Calculated properties

| formula | space group | case | functional | remark | result | experimental value |
|---|---|---|---|---|---|---|
| Fe6Cu3PdRu2 | P4/mmm, tetragonal | - | PET-OMat-S (machine-learned potential) | - | formation energy from the elements 0.14 eV/atom | - |
| TaP | I41md, tetragonal | -2.4% uniaxial strain along [110] | PET-MAD-S 1.6+D3(BJ) (machine-learned potential) | without LO-TO splitting | highest-frequency Γ mode without LO–TO splitting 410 cm-1 | unstrained TaP (I41md): highest zone-centre phonon 411 cm⁻¹ (single crystal, Raman at room temperature) |
| KFeRhSe3 | P-1 | - | r²SCAN | - | rhodium electric field gradient (Vzz) 1.09 ×10²¹ V/m²; quadrupole asymmetry parameter for rhodium 0.47 | - |
| Li2Sn(OH)6·2H2O | P21/c | - | r2SCAN+rVV10 | - | average phonon frequency of the Li atoms 430 cm-1; average phonon frequency of the Sn atoms 194 cm-1; average phonon frequency of the O atoms 419 cm-1; average phonon frequency of the H atoms 1682 cm-1 | - |